Calculated properties

BaSi2 (barium disilicide) (P6/mmm)
functional: HSE
remark: doubtful: it includes the strain energy of another functional's geometry
formation energy: -0.3 eV/atom
measured: BaSi2 (Pnma): formation enthalpy -140 kJ/mol (powder, Knudsen effusion vapour pressures)

ordered In0.5Al0.5N (R3m), +3% biaxial strain in the (10-10) plane
functional: r²SCAN
a-axis lattice constant: 3.275 Å
unit-cell edge length c: 16.92 Å
density: 5.255 g/cm³
mean distance to the closest neighbouring atom: 1.970 Å
shortest In–neighbor distance in the first coordination shell: 2.126 Å
distance from indium to the furthest atom in its first coordination sphere: 2.234 Å

MgAgAu (Cmcm)
functional: r²SCAN
unscreened Drude plasma energy: 7.17 eV
lowest of the three principal unscreened plasma energies: 6.65 eV
−Re(ε)/Im(ε) at a wavelength of 633 nm: 1.9
solar absorptivity of the opaque material: 19 %
T_vis of a 10 nm film: 36 %
hyperbolic bandwidth: 0.00 eV

Ti-terminated tetragonal perovskite-structured PbTiO3 (100) covered by Al3Sc (111)
functional: r2SCAN+rVV10
interlayer distance at the interface: 1.51 Å